Computed values

formula	space group	expt.	method	remark	formation energy [eV atom⁻¹]
InCa2	P63/mmc	-	DFT-r2SCAN	-	-0.44
TiBa2O4	P21/c	formation enthalpy -2243 kJ/mol, or -3.321 eV per atom	r2SCAN+D3(BJ)-ATM	doubtful: it includes the strain energy of another functional's geometry	-3.33
IrRhLa4Te2	P2/m	-	r2SCAN+rVV10	-	-1.27
cubic perovskite MnCsF3	-	-	r2SCAN+U	-	-3.02